Computed values

Formula & Space group & Case & Theory & Average volume per atom [Å³ per atom] & expt. \\
\hline
RbNiF4 & P4/mbm & - & r2SCAN+U & 14.1 & - \\
ZrSiC2 & R3m & 10 GPa & PBEsol & 12.4 & - \\
SnPb2S3 & I4/mmm & - & PBE & 26.5 & - \\
Ti2HfCN2 & I4mm & - & SevenNet-l3i5 (machine-learned potential) & 10.7 & - \\
GeVCl4 & I2_12_12_1 & - & r2SCAN+U & 26.3 & - \\
Pb2SeTe & Pmc2_1 & (100)-plane biaxial strain: +3% & PBEsol & 32.5 & - \\
Rb2PdC2 & P-3m1 & - & PBE & 27.3 & volume 26.30 Å³/atom (diffraction) \\
rock-salt RbI & Fm-3m & - & LDA & 44.8 & volume 49.21 Å³/atom (diffraction) \\
AuAlGeSe4 & C2 & - & r2SCAN & 27.7 & - \\
CdTcI2Cl4 & P-1 & - & HSE06+D3 & 26.7 & - \\
AlAs & - & - & GFN1-xTB (tight binding) & 21.7 & volume 22.67 Å³/atom (diffraction) \\
ZnHg3Se4 & P-43m & - & PET-OMAD-S (machine-learned potential) & 27.0 & - \\
VTaCP & P-6m2 & - & SevenNet-0 (machine-learned potential) & 15.7 & - \\
Np3Ni4Ge4 & Immm & - & r2SCAN & 17.2 & - \\
FrAt & Pm-3m & - & r2SCAN+rVV10 & 52.2 & - \\
BaMg2Sb2 & I4/mmm & - & r2SCAN & 31.0 & BaMg2Sb2 (P-3m1): volume 31.92 Å³/atom (diffraction) \\
ReIr2Ge5As2 & I4mm & - & r2SCAN & 16.6 & - \\
Ra2CaBr6 & P-62m & - & r2SCAN+rVV10 & 32.2 & - \\
K2Mn2MoN4 & P4_2/nnm & - & r2SCAN & 17.8 & - \\
NaCl & - & - & r2SCAN & 21.7 & volume 22.43 Å³/atom (298 K, diffraction) \\
TiSiC2 & R3m & uniaxial strain ε = +2% along [1-100] & PBEsol & 11.7 & - \\
Fr2PdBr4 & Cmce & - & r2SCAN+rVV10 & 37.1 & - \\
InGeP & Imm2 & - & r2SCAN & 25.0 & - \\
HfZrSi2O8 & I-4m2 & - & LDA & 10.5 & - \\
ThPdGa2 & Cmcm & - & r2SCAN & 19.6 & - \\
gamma-TiAl & - & - & PBEsol & 15.8 & - \\
KNa3 & Fm-3m & - & PBE & 43.3 & - \\
BaHSCl & C2/m & - & rev-vdW-DF2 & 27.4 & - \\
rock salt LiBr & Fm-3m & 5 GPa & PBEsol & 17.4 & LiBr (Fm-3m) at ambient pressure: volume 20.81 Å³/atom (diffraction) \\
Ta2Cr3Fe & P63/mmc & - & PBEsol & 13.1 & - \\
YAl2 & P63/mmc & - & r2SCAN & 20.2 & - \\
AcHCl2 & P6_3/mmc & - & optB86b-vdW & 24.3 & - \\